{"formula": "copper(II) telluride (CuTe)", "sg": "R3m", "xc": "MACE-MPA-0 (machine-learned potential)", "average volume per atom [Å3/atom]": 22, "experiment": "CuTe (Pmmn): volume 21.37 Å³/atom (diffraction)"}
{"formula": "AuIn7Te4Se16", "sg": "I-4", "xc": "r2SCAN+rVV10", "average volume per atom [Å3/atom]": 28}
{"formula": "ordered In0.25Ga0.75P0.5Sb0.5", "sg": "Cmm2", "xc": "DFT-r2SCAN", "average volume per atom [Å3/atom]": 26}
{"formula": "ScTi2Ta", "sg": "P4/mmm", "xc": "DFT-r2SCAN", "average volume per atom [Å3/atom]": 19}
{"formula": "Ni2CuIn", "sg": "P4/mmm", "xc": "MACE-MPA-0 (machine-learned potential)", "average volume per atom [Å3/atom]": 13}
{"formula": "CsKCoH3", "sg": "Cmcm", "xc": "DFT-r2SCAN", "average volume per atom [Å3/atom]": 20}
{"formula": "ordered Mg0.5Cd0.5HOCl", "sg": "P3m1", "xc": "DFT-HSE06", "average volume per atom [Å3/atom]": 14}
{"formula": "NpMgPd6", "sg": "P4/mmm", "xc": "DFT-r2SCAN", "average volume per atom [Å3/atom]": 16}
{"formula": "V5Si4O13F2", "sg": "P1", "xc": "r2SCAN+rVV10", "average volume per atom [Å3/atom]": 12}
{"formula": "Hg3PuSe2Cl6", "sg": "C2/m", "xc": "r2SCAN+rVV10", "average volume per atom [Å3/atom]": 28}
{"formula": "SrPdCuSb2", "sg": "P4/nmm", "xc": "DFT-r2SCAN", "average volume per atom [Å3/atom]": 23}
{"formula": "CuCrS2", "sg": "R3m", "xc": "DFT-r2SCAN", "average volume per atom [Å3/atom]": 16, "experiment": "volume 16.20 Å³/atom (4 K, diffraction)"}
{"formula": "VAl3B8", "sg": "P6/mmm", "xc": "DFT-r2SCAN", "average volume per atom [Å3/atom]": 8}
{"formula": "K2Li2HfS4", "sg": "C2/m", "xc": "DFT-r2SCAN", "average volume per atom [Å3/atom]": 21}
{"formula": "BeZnGe2N4", "sg": "Aem2", "xc": "DFT-r2SCAN", "average volume per atom [Å3/atom]": 10}
{"formula": "ZnIn", "sg": "P6_3/mmc", "xc": "r2SCAN+rVV10", "average volume per atom [Å3/atom]": 21}